Computed values

r²SCAN gives tetraboron carbide (B4C) (Cm) a volume V at T = 300 K of 7.31 Å3/atom, a ρ(300 K) of 2.51 g/cc, a bulk modulus without zero-point or thermal effects of 245 GPa, a K(T = 0 K) of 237 GPa, a K(T = 300 K) of 237 GPa and an isobaric heat capacity at 300 K of 52.5 J/(mol K). In the lab, B12C3 (boron carbide type, R-3m) shows a density of 2.52 g/cm³. In the lab, B4C (R-3m) shows a heat capacity of 53.37 J/(mol K) (298 K). In the lab, B4C (rhombohedral boron carbide, R-3m) shows a bulk modulus of 243 GPa (single crystal, single-crystal synchrotron XRD in diamond anvil cell to 74 GPa).
r²SCAN gives Hf2(CN2)N2 (P-3m1) a volume V at T = 300 K of 12.41 Å3/atom, a ρ(300 K) of 8.12 g/cc, a bulk modulus without zero-point or thermal effects of 179 GPa, a K(T = 0 K) of 175 GPa, a K(T = 300 K) of 172 GPa and an isobaric heat capacity at 300 K of 121.1 J/(mol K).
r²SCAN predicts that delafossite silver aluminium oxide (AgAlO2) (R-3m) has a volume V at T = 300 K of 11.14 Å3/atom, a ρ(300 K) of 6.22 g/cc, a bulk modulus without zero-point or thermal effects of 172 GPa, a K(T = 0 K) of 167 GPa, a K(T = 300 K) of 165 GPa and an isobaric heat capacity at 300 K of 74.0 J/(mol K). As measured, AgAlO2 (P63/mmc) has a volume of 11.09 Å³/atom (diffraction).
r²SCAN predicts that Rh2Al5 (P6_3/mmc) has a volume V at T = 300 K of 15.27 Å3/atom, a ρ(300 K) of 5.29 g/cc, a bulk modulus without zero-point or thermal effects of 142 GPa, a K(T = 0 K) of 139 GPa, a K(T = 300 K) of 136 GPa and an isobaric heat capacity at 300 K of 156.8 J/(mol K).